formula, space group, system, experimental value, theory, remark, result
tetragonal diplatinum silicide, No. 139, 6 GPa, "Pt2Si (I4/mmm): resistivity 35.2 μΩ cm (film, 295 K, four-point probe)", DFT (PBEsol), -, lowest zone-center optical phonon frequency (negative if imaginary) 146.7 1/cm; e-ph resistivity at 300 K (I ∥ ab) 4.389 micro-ohm cm; phonon resistivity ρ_ph parallel to c at T = 300 K 3.271 micro-ohm cm; λ 0.261; electronic MFP λ_e (T = 300 K) 38.57 nm
cubic gallium antimonide, -, "+2% biaxial strain in (001), no Poisson relaxation", -, DFT (PBEsol), -, lowest zone-center optical phonon frequency (negative if imaginary) 208.7 1/cm
BN, -, "sheet, +2.25% biaxial strain in its plane", -, MACE-MPA-0 (machine-learned potential), -, lowest zone-center optical phonon frequency (negative if imaginary) 541.2 1/cm
tetragonal WMoAgAl₅, No. 123, -, -, DFT (r2SCAN), -, lowest zone-center optical phonon frequency (negative if imaginary) 66.52 1/cm
2H-SnS2, P-3m1, -, -, DFT-LDA, -, lowest zone-center optical phonon frequency (negative if imaginary) 204.6 1/cm
hcp zinc, -, -, -, PET-OMat-S (machine-learned potential), doubtful: it relaxed to a cell whose proportions differ from the given one's by over 8%, lowest zone-center optical phonon frequency (negative if imaginary) 65.24 1/cm
trigonal Ti₃CN₂, No. 164, -, -, PET-OMAD-S (machine-learned potential), -, lowest zone-center optical phonon frequency (negative if imaginary) 189.6 1/cm
cubic antiperovskite Sr₃NSb, -, -, -, PET-OMAD-S (machine-learned potential), -, "lowest zone-center optical phonon frequency (negative if imaginary) 77.84 1/cm; average lattice thermal conductivity at 300 K 2.122 W/m-K; mean phonon thermal conductivity κ_ph at 300 K, excluding phonon-isotope scattering 2.127 W/m-K"
rhombohedral Cd₅SSe₂Te₂, No. 160, -, -, SevenNet-l3i5 (machine-learned potential), -, lowest zone-center optical phonon frequency (negative if imaginary) 20.55 1/cm
delta-hafnium nitride, -, (001) in-plane biaxial strain of +3%, "unstrained HfN (rock-salt, Fm-3m): resistivity 33 μΩ cm (bulk, approximate)", DFT (PBEsol), -, lowest zone-center optical phonon frequency (negative if imaginary) 417.6 1/cm; e-ph resistivity at 300 K (I ∥ ab) 17.26 micro-ohm cm; phonon resistivity ρ_ph parallel to c at T = 300 K 11.56 micro-ohm cm; λ 0.882; electronic MFP λ_e (T = 300 K) 4.717 nm
antifluorite Mg2Sn, Fm-3m, +1.5% biaxial strain in the (001) plane, -, DFT (PBEsol), -, lowest zone-center optical phonon frequency (negative if imaginary) 183.0 1/cm
PdMg, P4/mmm, -, -, DFT (PBEsol), -, lowest zone-center optical phonon frequency (negative if imaginary) 236.1 1/cm
tetragonal TiTaCu₂, No. 123, -, -, DFT (PBEsol), -, lowest zone-center optical phonon frequency (negative if imaginary) 117.2 1/cm
cubic SrTiO3, Pm-3m, -, -, DFT (PBE), -, lowest zone-center optical phonon frequency (negative if imaginary) -119.5 1/cm
tetragonal Sc₂Fe, No. 140, -, -, PET-OMAD-S (machine-learned potential), -, lowest zone-center optical phonon frequency (negative if imaginary) -84.58 1/cm
Na3As-type sodium antimonide, -, -, -, DFT (PBEsol), -, lowest zone-center optical phonon frequency (negative if imaginary) 46.51 1/cm
wurtzite boron phosphide, No. 186, -, "BP (F-43m): thermal conductivity 540 W/(m K), thermal conductivity 490 W/(m K) (295 K, time-domain thermoreflectance); BP (zincblende, F-43m): thermal conductivity 4.6 W/(cm K), or 460 W/(m K)", PET-OMAD-S (machine-learned potential), -, "lowest zone-center optical phonon frequency (negative if imaginary) 189.8 1/cm; average lattice thermal conductivity at 300 K 433.2 W/m-K; κ_L perpendicular to c at 300 K 466.6 W/m-K; phonon thermal conductivity along the c-axis at 300 K 366.4 W/m-K; mean phonon thermal conductivity κ_ph at 300 K, excluding phonon-isotope scattering 471.1 W/m-K"
HfIr3, Pm-3m, +2.4% biaxial strain in the (001) plane, -, DFT (PBEsol), -, lowest zone-center optical phonon frequency (negative if imaginary) 121.7 1/cm; e-ph resistivity at 300 K (I ∥ ab) 11.41 micro-ohm cm; phonon resistivity ρ_ph parallel to c at T = 300 K 10.72 micro-ohm cm; λ 0.365; electronic MFP λ_e (T = 300 K) 8.979 nm
trigonal SrZn₂N₂, No. 164, -, -, DFT (PBEsol), -, "lowest zone-center optical phonon frequency (negative if imaginary) 129.2 1/cm; average lattice thermal conductivity at 300 K 8.874 W/m-K; κ_L perpendicular to c at 300 K 8.769 W/m-K; phonon thermal conductivity along the c-axis at 300 K 9.086 W/m-K; mean phonon thermal conductivity κ_ph at 300 K, excluding phonon-isotope scattering 9.099 W/m-K"
half-Heusler ScNiSb, -, (111) in-plane biaxial strain of -0.5%, "unstrained ScNiSb (F-43m): thermal conductivity 8.1 W/(m K) (295 K, measured total)", DFT (PBEsol), -, "lowest zone-center optical phonon frequency (negative if imaginary) 204.8 1/cm; average lattice thermal conductivity at 300 K 15.76 W/m-K; κ_L perpendicular to c at 300 K 15.86 W/m-K; phonon thermal conductivity along the c-axis at 300 K 15.56 W/m-K; mean phonon thermal conductivity κ_ph at 300 K, excluding phonon-isotope scattering 16.27 W/m-K"
tetragonal TaRhCo₂, No. 123, -, -, DFT (PBEsol), -, lowest zone-center optical phonon frequency (negative if imaginary) 139.0 1/cm; e-ph resistivity at 300 K (I ∥ ab) 11.38 micro-ohm cm; phonon resistivity ρ_ph parallel to c at T = 300 K 10.35 micro-ohm cm; λ 0.198; electronic MFP λ_e (T = 300 K) 10.40 nm
layered LiRhO₂, -, under uniaxial strain of +1.6% in the [11-20] direction, -, PET-OMat-S (machine-learned potential), -, lowest zone-center optical phonon frequency (negative if imaginary) 104.4 1/cm
tetragonal HfZrB₂, No. 123, -, -, DFT (PBEsol), -, lowest zone-center optical phonon frequency (negative if imaginary) 142.0 1/cm; e-ph resistivity at 300 K (I ∥ ab) 9.567 micro-ohm cm; phonon resistivity ρ_ph parallel to c at T = 300 K 9.598 micro-ohm cm; λ 0.443; electronic MFP λ_e (T = 300 K) 7.819 nm
trigonal In₃AlGa₂P₆, No. 157, -, -, DFT (PBE), -, lowest zone-center optical phonon frequency (negative if imaginary) 64.98 1/cm
cubic potassium hexachlorotungstate(IV), No. 225, -, -, DFT (PBEsol), -, lowest zone-center optical phonon frequency (negative if imaginary) 27.23 1/cm
cubic TaWMo₂, No. 225, -, -, DFT (PBEsol), -, lowest zone-center optical phonon frequency (negative if imaginary) 166.4 1/cm; electronic MFP λ_e (T = 300 K) 17.75 nm
niobium iron antimonide half-Heusler, -, -, -, DFT (r2SCAN), -, lowest zone-center optical phonon frequency (negative if imaginary) 209.2 1/cm
zinc-blende cadmium telluride, -, (111) in-plane biaxial strain of +1.5%, "unstrained CdTe (F-43m): thermal conductivity 7.5 W/(m K) (300 K); unstrained CdTe (sphalerite, F-43m): thermal conductivity 5.85 W/(m K) (300 K)", DFT (PBEsol), -, "lowest zone-center optical phonon frequency (negative if imaginary) 137.1 1/cm; average lattice thermal conductivity at 300 K 6.317 W/m-K; κ_L perpendicular to c at 300 K 6.266 W/m-K; phonon thermal conductivity along the c-axis at 300 K 6.419 W/m-K; mean phonon thermal conductivity κ_ph at 300 K, excluding phonon-isotope scattering 6.445 W/m-K"
cubic NiP2, Pa-3, -, -, DFT (PBEsol), -, lowest zone-center optical phonon frequency (negative if imaginary) 159.6 1/cm; linear CTE α_avg (300 K) 6.926 ppm/K; mean Gruneisen parameter ⟨γ⟩ (300 K) 1.312
tetragonal C₃Si₅, No. 115, -, -, DFT (PBEsol), -, lowest zone-center optical phonon frequency (negative if imaginary) 141.5 1/cm
ZnSiN2, R3m, -, -, vdW-DF, -, lowest zone-center optical phonon frequency (negative if imaginary) 160.6 1/cm
AlWMoNi, F-43m, -, -, DFT (PBEsol), -, lowest zone-center optical phonon frequency (negative if imaginary) 160.3 1/cm; λ 0.379; electronic MFP λ_e (T = 300 K) 3.655 nm